Simulation summary

Measurements on LiNbO2 (P63/mmc) find a volume of 9.66 Å³/atom (diffraction).
Q: What does PET-MAD-S 1.6 (machine-learned potential) give for lithium niobite (LiNbO2)?
A: The volume is 10 Å³ per atom.

Task: estimate the r2SCAN result for LiSbS2 (No. 12) (spin polarisation off).
Answer: volume 23 Å³ per atom